{"formula": "orthorhombic Ba3In2GeSi", "sg": "Imm2", "xc": "r2SCAN", "formation energy relative to the convex hull [meV atom⁻¹]": 47, "cohesive energy Ec [eV/atom]": 3.37, "DOS(EF) [per eV per atom]": 0.37, "γ_bare [mJ/(mol K²)]": 6.16, "ρ_calc [g/cm³]": 5.12}
{"formula": "Ca2Ni3AlGe4", "sg": "P-4m2", "xc": "r2SCAN", "formation energy relative to the convex hull [meV atom⁻¹]": 59, "cohesive energy Ec [eV/atom]": 4.25, "DOS(EF) [per eV per atom]": 0.41, "γ_bare [mJ/(mol K²)]": 9.6, "ρ_calc [g/cm³]": 5.69}
{"formula": "tetragonal SrLa5Zn4", "sg": "P4/mmm", "xc": "r2SCAN", "formation energy relative to the convex hull [meV atom⁻¹]": 30, "cohesive energy Ec [eV/atom]": 2.97, "DOS(EF) [per eV per atom]": 0.81, "γ_bare [mJ/(mol K²)]": 19.1, "ρ_calc [g/cm³]": 5.69}
{"formula": "LaY2Al9", "sg": "R-3m", "xc": "r2SCAN", "formation energy relative to the convex hull [meV atom⁻¹]": 28, "cohesive energy Ec [eV/atom]": 4.15, "DOS(EF) [per eV per atom]": 0.44, "γ_bare [mJ/(mol K²)]": 12.4, "ρ_calc [g/cm³]": 3.88}
{"formula": "hexagonal Hf3CoPd2Zn3", "sg": "P-62m", "xc": "r2SCAN", "formation energy relative to the convex hull [meV atom⁻¹]": 77, "cohesive energy Ec [eV/atom]": 4.47, "DOS(EF) [per eV per atom]": 0.30, "γ_bare [mJ/(mol K²)]": 6.39, "ρ_calc [g/cm³]": 11.34, "formation energy per atom including spin-orbit coupling [eV/atom]": -0.423}
{"formula": "AuSn5", "sg": "Cmmm", "xc": "r2SCAN", "formation energy relative to the convex hull [meV atom⁻¹]": 229, "cohesive energy Ec [eV/atom]": 3.11, "DOS(EF) [per eV per atom]": 0.46, "γ_bare [mJ/(mol K²)]": 6.54, "ρ_calc [g/cm³]": 8.51, "formation energy per atom including spin-orbit coupling [eV/atom]": 0.189}
{"formula": "orthorhombic RuAl2", "sg": "Cmcm", "observed": "RuAl2 (orthorhombic TiSi2 type, Fddd): heat capacity 62.01 J/(mol K) (ceramic, 300 K, laser flash)", "xc": "PET-OMAD-S (machine-learned potential)", "lowest optical phonon frequency at Γ (imaginary shown as negative) [cm-1]": 106.5, "average linear thermal expansion coefficient at room temperature [×10⁻⁶ K⁻¹]": 9.283, "average Grüneisen parameter at room temperature": 1.734, "CP(T = 300 K) [J/(mol K)]": 66.03, "298.15 K entropy [J/(mol K)]": 69.09}
{"formula": "tetragonal Ba2CuSe3", "sg": "P4/nmm", "xc": "PET-MAD, harmonic, at constant volume, on a structure that the potential relaxed and DFT didn't", "harmonic phonon heat capacity at 298 K calculated with a machine-learned potential [J/(mol K)]": 146.4}